With r2SCAN meta-GGA, we obtain for Al₈LaRe₄ (I4/mmm) an enthalpy of formation of -0.38 eV atom⁻¹.

Calculations on bcc W with DFT (PBEsol) yield a cell volume per atom of 15.7 A^3/atom. Experimentally, it has a volume of 15.85 Å³/atom (diffraction).

Calculations on Cl₃LiV (R3̄) with r2SCAN+U+rVV10 yield a cell volume per atom of 19.5 A^3/atom.

With rev-vdW-DF2, we obtain for a two-dimensional (2D) nanosheet of S₆Sn₂Zr (C2/m) (1 layer thick) a cleavage energy Ecl of 0.29 J/m^2.

Calculations on Chevrel-phase Mo₆NaSe₈ with r2SCAN meta-GGA yield an rms electron velocity at the Fermi level of 1.55 10⁵ m/s and an ωp,max/ωp,min of 1.35.

Calculations on Ag₂F₈InRh (P1̄) with r2SCAN+rVV10 yield a calculated band gap of 1.39 eV.

With r2SCAN meta-GGA, we obtain for PtSSi (P2₁3) (remark: without LO-TO splitting) a highest optical phonon frequency at Γ of 443 cm^-1.

With GW (G0W0@r2SCAN), we obtain for Rb2SeS4 (C2/m) a calculated band gap of 2.78 eV.